Laboratory data

| compound | cell volume V [Å³], measured |
|---|---|
| C14H6F2IN (P-1, 48 atoms per cell, 293 K, diffraction) | 601.6 |
| MgHg (CsCl type, Pm-3m, Z = 1) | 40.71 |
| YbS (Fm-3m, Z = 4, polycrystal, 300 K, X-ray diffraction) | 183.8 |
| BaMg2 (MgZn2 type (C14), P63/mmc, 12 atoms per cell) | 408.7 |